Simulation summary

According to hybrid DFT (HSE06), orthorhombic P<sub>3</sub>N<sub>5</sub> (Imm2, orthorhombic) has a heat of formation of -0.09 eV per atom. Experimentally, P3N5 (phase not stated) has a formation enthalpy of -71.4 kcal/mol (relative to white phosphorus).
According to r2SCAN+rVV10, a (001)-oriented surface of tetragonal ZrSnTe (P4/nmm, tetragonal) has a vacuum work function of 4.74 eV.
According to DFT (PBE), a neutral Fe vacancy (V<sub>Fe</sub>) in LiNbO3-type ScFeO<sub>3</sub> (40-atom supercell) has a mean radial displacement of the defect's first coordination shell (positive outward) of 0.201 Å and a largest displacement of a host atom of 0.272 Å.
According to PET-OMat-S+D3(BJ) (machine-learned potential), rhombohedral Mg<sub>2</sub>PI (R-3m, rhombohedral) has a c<sub>44</sub> of 18.71 GPa, a VRH Poisson's ratio of 0.244, a polycrystalline longitudinal sound velocity of 4.817 km/s, a transverse elastic wave velocity in the polycrystal of 2.802 km/s and a Debye temperature Θ<sub>D</sub> from the average sound velocity of 326.9 K.
According to PET-OMAD-S (machine-learned potential), YHg (Pm-3m) has a G<sub>H</sub> of 26.66 GPa, a Young's modulus (Voigt–Reuss–Hill average) of 70.63 GPa, a c<sub>11</sub> of 90.44 GPa, a c<sub>12</sub> of 55.45 GPa, a c<sub>44</sub> of 35.36 GPa and a frequency of the highest optical mode at Γ in the computed cell of 142.4 cm-1.
At the PW91 level, trigonal TiAl (P-3m1, trigonal) shows a density of states N(E) averaged over approximately E<sub>F</sub> ± 0.2 eV of 0.773 states/eV per atom and an average Fermi velocity of 3.631 10⁵ m/s.
At the DFT (PBE) level, monoclinic Ga<sub>2</sub>TeSe<sub>2</sub> (Cc, monoclinic) (non-spin-polarized) shows a computed direct band gap of 0.45 eV.
At the DFT (PBEsol) level, trigonal VNbCN (P3m1, trigonal) shows a heat of formation of -0.84 eV per atom.
At the PET-OMat-S (machine-learned potential) level, B2 MgLa (Pm-3m) (+2% uniaxial strain along [001]) shows a volume per atom of 31.3 A^3/atom. Experimentally, unstrained MgLa (Pm-3m) has a volume of 31.05 Å³/atom (diffraction).
According to DFT (PBE), tetragonal LaOsAl<sub>4</sub>Si<sub>2</sub> (P4/mmm, tetragonal) has a total magnetic moment per atom of 0.00 Bohr magnetons per atom.
At the r2SCAN+D4 level, monoclinic BiBr<sub>3</sub> (P2<sub>1</sub>/c, monoclinic) shows a calculated density of 5.70 g/cc and a signed distance to the hull of all other phases (positive above) of 25 meV atom⁻¹. When it is measured, the density is 5720 kg/m³ (298 K).
At the DFT (r2SCAN) level, triclinic BaSbO<sub>3</sub> (P-1, triclinic) shows a calculated density of 6.56 g/cc, a signed distance to the hull of all other phases (positive above) of 63 meV atom⁻¹ and an atomization energy per atom of 4.83 eV per atom.
At the DFT (r2SCAN) level, TlCr4VS8 (Cm) (remark: the magnetic order is undecided) shows a total magnetic moment per atom of 0.00 Bohr magnetons per atom.
According to DFT (PBE), trigonal Sn<sub>7</sub>Si (P3m1, trigonal) has a volume per atom of 34.5 A^3/atom.
At the r2SCAN+U level, tetragonal RbBa<sub>2</sub>Cr<sub>2</sub>F<sub>11</sub> (I4/mmm, tetragonal) shows a volume per atom of 16.8 A^3/atom.
According to DFT (PBEsol), TiNbC2 (P-3m1) has a room-temperature resistivity of 44.7 μΩ cm.
At the DFT (PBEsol) level, hexagonal Ti<sub>2</sub>AlN (P6<sub>3</sub>/mmc, hexagonal) (-1% (0001) biaxial strain) shows a length of lattice vector a of 2.935 Å, a c-axis length of 13.61 Å, a calculated density of 4.471 g/cc, a mean nearest-neighbour distance of 2.243 Å, a shortest N–neighbor distance in the first coordination shell of 2.054 Å and a distance from N to its farthest first-shell neighbor of 2.054 Å. Measurements on unstrained Ti2AlN (H phase, P63/mmc) find a density of 4.3 g/cm³ (from X-ray lattice parameters). Measurements on unstrained Ti2AlN (hexagonal H phase, P63/mmc) find a = 2.991 Å.
At the hybrid DFT (HSE06) level, tetragonal Ag<sub>2</sub>CuNbSe<sub>4</sub> (P-42m, tetragonal) shows a computed direct band gap of 2.53 eV.
According to r2SCAN+rVV10, tetragonal LiBiSe<sub>2</sub> (I4<sub>1</sub>/amd, tetragonal) has a calculated density of 6.45 g/cc, a signed distance to the hull of all other phases (positive above) of 27 meV atom⁻¹ and an atomization energy per atom of 3.19 eV per atom.
At the DFT (PBEsol) level, rock salt PbSe (Fm-3m, cubic) (-1.5% (111) biaxial strain) shows a volume per atom of 27.9 A^3/atom. When unstrained PbSe (Fm-3m) is measured, the volume is 28.71 Å³/atom (diffraction).
At the PET-OMat-S (machine-learned potential) level, cubic Li<sub>3</sub>Cu (Pm-3m, cubic) shows a volume per atom of 15.0 A^3/atom.
According to hybrid DFT (HSE06), hexagonal Tl<sub>3</sub>AsO<sub>4</sub> (P6<sub>3</sub>, hexagonal) has a computed direct band gap of 3.59 eV.
According to r2SCAN+rVV10, monoclinic SiH<sub>2</sub> (C2/m, monoclinic) has a heat of formation of 0.03 eV per atom.
According to r2SCAN+rVV10, rhombohedral Mn<sub>5</sub>Se<sub>2</sub>S<sub>3</sub> (R3m, rhombohedral) has a computed band gap E<sub>g</sub> of 1.94 eV.
According to hybrid DFT (HSE06), monoclinic NaAlSiO<sub>4</sub> (Cc, monoclinic) has a computed band gap E<sub>g</sub> of 6.27 eV.
According to DFT (PBE), Ga4Sb3P (P-43m) has a volume per atom of 27.6 A^3/atom.
According to optB88-vdW, tetragonal LuRu<sub>2</sub>Si<sub>2</sub> (I4/mmm, tetragonal) has a volume per atom of 16.4 A^3/atom. Experiment gives it a volume of 16.11 Å³/atom (diffraction).
At the rev-vdW-DF2 level, CaPI (P21/m) shows a calculated density of 4.01 g/cc, a signed distance to the hull of all other phases (positive above) of 68 meV atom⁻¹ and a Fermi-level density of states of 0.09 per eV per atom.
At the DFT (LDA) level, monoclinic W<sub>3</sub>MoS<sub>4</sub>Te<sub>3</sub>Se (Pm, monoclinic) shows an effective mass of electrons of 0.54 m_e.
At the r2SCAN+U level, triclinic Li<sub>5</sub>Cr<sub>9</sub>Mo<sub>2</sub>O<sub>19</sub> (P1, triclinic) shows a heat of formation of -2.26 eV per atom.
According to r2SCAN+rVV10 with independent particles and HSE06's gap, at long wavelengths, Ba4CaS5 (R-3m) (gap: HSE06, wavelength: 589, thickness: 500) has a static refractive index in the independent-particle approximation of 2.12 and an IPA birefringence Δn(0) in the static limit of 0.006.
At the DFT (PBE) level, trigonal BiO<sub>2</sub> (P-3m1, trigonal) shows a calculated density of 6.59 g/cc, a signed distance to the hull of all other phases (positive above) of 267 meV atom⁻¹, an atomization energy per atom of 3.66 eV per atom and a Fermi-level density of states of 0.80 per eV per atom.